First-principles data

When ordered Zn₀.₇₅Hg₀.₂₅S₀.₂₅Se₀.₂₅Te₀.₅ in Cm is calculated with GGA-PBEsol, the K0 is 56 GPa.
When electrons in scheelite SrWO4 in I41/a is calculated with PBEsol on HSE06 bands+SOC (remark: The conductivity mass isn't shown to be converged with the carriers' mesh of wavevectors; Along at least one direction, the mobility isn't converged; The power factor isn't converged with the carriers' mesh of wavevectors; At their thermal speed the carriers would travel less than 0.5 nm between collisions, so transport in bands, which the calculation assumes, doesn't hold), the effective density of states (300 K) is 18 ×10¹⁹ per cm³, the S (model, 1e18 cm⁻³, 300 K) is -610 μV K⁻¹, the electronic dielectric constant is 3.20, the static dielectric constant is 9.3 and the phonon cutoff energy is 114 meV.
When Cu3 Mo1 Se4 in P-43m (double counting: fixed, kelvin: 600) is calculated with PBEsol+DMFT at 600 K with a fixed double counting, the relative DMFT spectral weight of the magnetic ions at the poorer gap edge (taken as 0 for no gap or a gap set by a wide band) is 0.00 %.
We ran r²SCAN on Al1 Ba2 Ca1 Ge2 in Ibam and found that its shortest Al–Ge bond length is 2.68 Å, its shortest Ca–Ge bond length is 2.98 Å and its shortest Ba–Ge bond length is 3.31 Å.
When BaPdIn in P213 is calculated with GGA-PBEsol, the DOS within ~0.4 eV of EF is 0.656 states/eV per atom, the Voigt–Reuss–Hill shear modulus is 7.09 GPa, the Young's modulus (Voigt–Reuss–Hill average) is 20.09 GPa, the c11 is 50.54 GPa, the c12 is 35.62 GPa and the c44 is 6.85 GPa.
We ran HSE on Ta2Pd in P4/nmm and found that its lowest Γ-point phonon frequency excluding acoustic modes (imaginary reported as negative) is 82.78 cm⁻¹.
When Au1 K3 Sn4 in Pmmn is calculated with r²SCAN, the formation energy per atom is -0.4 eV/atom.
We ran r²SCAN on Au1 Ca1 La2 in Cmcm and found that its modulus of rigidity is 13.2 GPa, its tensile modulus is 34.7 GPa, its ν is 0.31, its density is 6.51 g/cc, its bulk modulus is 29.9 GPa and its universal anisotropy index A^U is 1.9.
When Cl8 Cu1 Mg3 in C2/m is calculated with r2SCAN+rVV10, the net magnetic moment μ is 0.0 μ_B/atom.
We ran r2SCAN with HSE06 band edges on N_{O} in Be1 Mg1 O2 in Pna2₁ (site 4a at 0.11 0.15 0.43) and found that its zero-phonon line for electron capture in charge state 0 is 3.70 eV, its reorganisation energy λ for electron capture by a centre of charge 0 is 1.44 eV, its mean phonon energy of the q → q − 1 electron-capture transition with q = 0 is 83 meV, its Huang–Rhys factor (lower bound) for electron capture in the 0 charge state is 17.3 and its emission maximum assuming radiative electron capture by a center of charge 0 is 2.26 eV.
When Cu2 Li1 Ta1 Te4 in P-42m (temperature: 600, bands: hse06, carriers: holes, doping: 19) is calculated with AMSET without the carriers' screening of phonons (r2SCAN's bands fitted to HSE06's, with spin-orbit coupling), the p-type Seebeck coefficient S (10¹⁹ cm⁻³, 600 K, AMSET) is 385 μV K⁻¹, the maximum p-type power factor along the best axis at 600 K from AMSET is 24.9 μW/(cm K²) and the best-to-worst-axis S²σ ratio at 600 K from AMSET, at the hole concentration that maximises the best-axis S²σ is 18.8.
When V5Si3 in P63/mcm is calculated with r²SCAN, the volume per atom is 13 Å³/atom. As measured, V5Si3 (I4/mcm) has a volume of 13.21 Å³/atom (diffraction).
We ran r2SCAN with HSE06 band edges on Hᵢ in Ga4 Mg1 O7 in C2/c and found that its (+/−) charge transition level above the VBM is 4.17 eV and its (+/−) charge transition level below the CBM is 0.34 eV.
We ran HSE12s on Co3Cu in P-6m2 (remark: doubtful: the cells may be in different spin or electronic states, so their differences needn't come from the stated change) and found that its DOS within ~0.4 eV of EF is 0.414 states/eV per atom, its spin polarization P close to the Fermi level is -43.99 % and its maximum atom-resolved spin moment is 2.321 μ_B.
When Bi1 P1 Si1 in Cc is calculated with r2SCAN+rVV10, the interband ε2 at 0.5 eV is 1.5, the interband ε2 at 0.75 eV is 0.97, the interband ε2 at 1 eV is 1.2, the interband ε2 at 1.25 eV is 1.2, the interband ε2 at 1.5 eV is 1.8 and the interband ε2 at 2 eV is 4.6.
When C1 Nb1 P1 Ti1 in P-3m1 is calculated with r²SCAN, the mean Bader basin volume V_Bader of Ti is 8.8 Å³, the mean Bader basin volume V_Bader of Nb is 11.8 Å³, the mean Bader basin volume V_Bader of C is 12.8 Å³ and the mean Bader basin volume V_Bader of P is 19.1 Å³.
We ran r²SCAN on Ba1 F1 N1 Sr1 in R3m and found that its u_rms of Ba along c at 298 K is 0.099 Å, its u_rms,⊥c(Ba, 298 K) is 0.098 Å, its u_rms of Sr along c at 298 K is 0.096 Å, its u_rms,⊥c(Sr, 298 K) is 0.097 Å, its u_rms of N along c at 298 K is 0.112 Å and its u_rms,⊥c(N, 298 K) is 0.103 Å.
When Co1 Ni1 O3 in R-3 is calculated with PBEsol+DMFT, the long-time d-shell moment in the paramagnet (maximum over sites) is 1.504 μ_B and the largest instantaneous d-shell magnetic moment is 1.721 μ_B.
We ran r²SCAN on Li2SeO4·H2O in P21 and found that its B/G ratio is 1.28, its speed of sound (longitudinal) is 4.17 km/s, its transverse sound velocity is 2.58 km/s, its average sound speed v_avg is 2.84 km/s, its Debye temperature TD is 378 K and its theoretical minimum κL is 1.0 W m-1 K-1.
We ran PBEsol+DMFT at 600 K with a fixed double counting on Fe3Rh in P4/mmm and found that its relative DMFT spectral weight of the magnetic ions at the poorer gap edge (taken as 0 for no gap or a gap set by a wide band) is 0.00 %.
We ran r²SCAN on B10 Ni1 Sr2 in Pbam and found that its average Bader charge of Sr is 1.47 e, its average Bader charge of Ni is 0.05 e and its average Bader charge of B is -0.30 e.
We ran r2SCAN shifted to the HSE06 gap on double perovskite Sr₂GdSbO₆ and found that its n∞ is 1.89, its electronic dielectric constant is 3.58, its refractive index at 589 nm is 1.92, its optical birefringence (λ → ∞) is 0.011, its birefringence value (Δn) at λ = 589 nm is 0.011 and its Abbe number is 45.
When Ge1 O4 Pd1 in I4₁md is calculated with r²SCAN, the net magnetic moment μ is 0.0 μ_B/atom.
When Al1 As3 B1 Ga1(0 1 0) surface in Cm (9.4 Å film) is calculated with sX-LDA, the computed electronic band gap is 1.1 eV.
We ran r2SCAN+rVV10 on C7H6Cl4N2O2 in Cc and found that its formation energy per atom is -0.3 eV/atom.
When ordered MoTe₀.₅Se₀.₅S in P3m1 (at 300 K) is calculated with r2SCAN+rVV10, the cubic-to-harmonic force ratio in percent at classical thermal displacements is 13, the % of heat-carrying phonon scattering from 4ph processes is 2 and the coherence contribution to lattice thermal conductivity in percent is 0.00.
When Co2 Mn1 Zn3 in Cmmm is calculated with MACE-MPA-0 (machine-learned potential), the Voigt–Reuss–Hill shear modulus is 51.84 GPa, the Young's modulus (Voigt–Reuss–Hill average) is 137.2 GPa, the Poisson's ratio νH in the Hill approximation is 0.324, the longitudinal wave velocity of the polycrystalline aggregate is 4.982 km/s, the shear sound speed (polycrystalline) is 2.545 km/s and the Debye temperature from elastic wave velocities is 363.3 K.
When Cr15 Mo1 Ta8 in R-3m is calculated with GGA-PBEsol, the DOS within ~0.4 eV of EF is 1.056 states/eV per atom.
When Gd3 P4 Pd7 in C2/m is calculated with r²SCAN, the formation energy per atom is -1.0 eV/atom.
When barium chlorapatite (Ba₅(PO₄)₃Cl) is calculated with r²SCAN, the in-plane (ab) hole effective mass is 34 m0 and the c-axis hole mass mh,c is 4.8 m0.
We ran r2SCAN+SOC on Co2 Sc2 V1 in C2/c and found that its orbital magnetic moment of vanadium with spins along the b axis is -0.010 μ_B.
We ran r²SCAN on Sc3Zr3IrTe2 in P-62m and found that its ε1 at 633 nm is -0.67 and its Im(ε) at 633 nm is 22.